{"formula": "RbCuGe2", "sg": "P42/mmc", "xc": "AM05", "calculated bandgap energy [eV]": 0.58}
{"formula": "NaIn2VF6", "sg": "R-3m", "xc": "r2SCAN+SOC", "local orbital moment on V with [−1 1 0.97] as the spin quantisation axis [Bohr magnetons]": -0.040, "local orbital moment on V with [−1 1 −0.49] as the spin quantisation axis [Bohr magnetons]": -0.042}
{"formula": "GaSiPS", "sg": "P3m1", "case": "at 600 kelvin", "xc": "r2SCAN+rVV10", "lattice thermal conductivity κ_L of an individual 100 nm crystallite along the a axis [W/(m K)]": 15, "lattice thermal conductivity κ_L of an individual 100 nm crystallite along the b axis [W/(m K)]": 15, "κ_L along c in a single 100 nm grain [W/(m K)]": 0.67}
{"formula": "Ba2ScInS5", "sg": "Cmc21", "xc": "r2SCAN+rVV10", "calculated min. direct gap [eV]": 2.32}
{"formula": "AgNb2F12", "sg": "P-1", "xc": "r2SCAN+rVV10", "shear modulus G [GPa]": 9.3, "modulus of elasticity [GPa]": 24.3, "Poisson's ratio": 0.30, "density ρ [g/cc]": 4.14, "inverse volume compressibility [GPa]": 20.2, "A^U": 3.2}
{"formula": "PdAu2Bi", "sg": "P4/mmm", "xc": "r²SCAN", "imaginary part of the dielectric constant due to interband transitions at 0.5 eV": 28, "imaginary part of the dielectric constant due to interband transitions at 0.75 eV": 30, "imaginary part of the dielectric constant due to interband transitions at 1 eV": 33, "imaginary part of the dielectric constant due to interband transitions at 1.25 eV": 34, "imaginary part of the dielectric constant due to interband transitions at 1.5 eV": 29, "imaginary part of the dielectric constant due to interband transitions at 2 eV": 21}
{"formula": "CrGe4", "sg": "Im-3m", "xc": "PBEsol+SOC", "magnetic moment per atom [μB/atom]": 0.33}
{"formula": "wurtzite gallium mononitride", "case": "Li_{Ga}-P_{N}", "xc": "HSE", "remark": "Li_Ga–P_N can rearrange into a lower defect", "metastable (+/0) donor level above the valence band [eV]": 1.07, "metastable (+/0) donor level below the conduction band [eV]": 2.12, "metastable (0/-) acceptor level above the valence band [eV]": 1.22, "metastable (0/-) acceptor level below the conduction band [eV]": 1.97}
{"formula": "Fe6GaTl", "sg": "P4/mmm", "case": "+0.75% biaxial strain in the (001) plane", "xc": "GGA-PBEsol", "magnetic moment per atom [μB/atom]": 1.75}
{"formula": "Rh2IrSe6", "sg": "C2/m", "xc": "r²SCAN", "atomic volume [Å³ per atom]": 19.3}
{"formula": "L12 PdAu3", "sg": "Pm-3m", "xc": "AM05", "formation energy [eV per atom]": -0.07, "measured": "PdAu3 (alloy, Fm-3m): formation enthalpy -32 kJ/mol (298 K, direct reaction calorimetry)"}
{"formula": "Ta5Si3", "sg": "Fmmm", "xc": "r²SCAN", "electronic density of states near the Fermi level (within about 0.4 eV) [states/eV per atom]": 0.343}
{"formula": "CuAsSe", "sg": "Pnma", "case": "(011) face", "xc": "r²SCAN", "specific surface energy [J m⁻²]": 0.40}
{"formula": "HfW2NbSi4", "sg": "Pm", "xc": "optB88-vdW", "remark": "doubtful: it includes the strain energy of another functional's geometry", "formation energy [eV per atom]": -0.21}
{"formula": "LaMg2NbN4", "sg": "Pmn21", "case": "O on N's site, site 4b at 0.22 0.66 0.61", "xc": "r2SCAN with HSE06 band edges", "remark": "further charges may be stable", "full width at half maximum of the emission band at 300 K for hole capture at charge 0 [eV]": 0.56}
{"formula": "ordered Mg0.75Cd0.25Te", "sg": "P-43m", "case": "Mg_{Cd}, Δμ at the growth limit of lowest defect ΔH_f", "xc": "r2SCAN+rVV10 with HSE06 band edges", "ΔH_f (E_F = E_VBM + E_g/2) [eV]": -0.01}
{"formula": "Y5Cu4Al", "sg": "P4/mmm", "xc": "GGA-PBEsol", "lowest q = 0 optical phonon frequency ν_opt (minus sign if imaginary) [cm^-1]": 48.70}
{"formula": "ordered In0.75Ga0.25P0.25As0.75", "sg": "P3m1", "xc": "GGA-PBEsol", "remark": "without LO-TO splitting", "highest-frequency Γ mode without LO–TO splitting [cm^-1]": 315}
{"formula": "Bi(CO3)F", "sg": "P-62m", "xc": "r²SCAN", "powder d_eff [pm/V]": 1.38, "maximum SHG coefficient d for parallel pump and harmonic polarizations [pm/V]": 2.00, "Miller's rule coefficient Δ [pm/V]": 0.043}
{"formula": "Pd(IO3)2", "sg": "Pbca", "xc": "RPBE", "remark": "it relaxed far from the starting structure", "formation energy [eV per atom]": -0.14}
{"formula": "C16H16I2O14Zn2", "sg": "C2", "case": "holes", "xc": "r2SCAN+SOC", "remark": "The holes are so heavy that they may hop rather than move in bands, which the calculation assumes", "Seebeck coefficient α for a doping density of 1e+18/cm³ at 900 K [uV/K]": 721, "Seebeck coefficient α for a doping density of 1e+19/cm³ at 900 K [uV/K]": 523, "Seebeck coefficient α for a doping density of 1e+20/cm³ at 900 K [uV/K]": 323, "Seebeck coefficient α for a doping density of 1e+21/cm³ at 900 K [uV/K]": 116}
{"formula": "LiMgAsO4", "sg": "Pnma", "case": "holes", "xc": "HSE06+SOC", "Seebeck coefficient α for a doping density of 1e+18/cm³ at 300 K [uV/K]": 639, "Seebeck coefficient α for a doping density of 1e+19/cm³ at 300 K [uV/K]": 442, "Seebeck coefficient α for a doping density of 1e+20/cm³ at 300 K [uV/K]": 250, "Seebeck coefficient α for a doping density of 1e+21/cm³ at 300 K [uV/K]": 99}
{"formula": "wurtzite carborundum", "case": "+0.8% isotropic strain within the (11-20) plane", "xc": "r²SCAN", "atomic volume [Å³ per atom]": 10.5, "measured": "unstrained SiC (P63mc): volume 10.34 Å³/atom (diffraction)"}
{"formula": "SrRuOsP2", "sg": "I-4m2", "xc": "r²SCAN", "Ru quadrupolar coupling constant C_Q (absolute value) [MHz]": 75.1, "highest-frequency Ru NQR line [MHz]": 22.5, "EFG V_zz (P) [×10²¹ V/m²]": -0.84}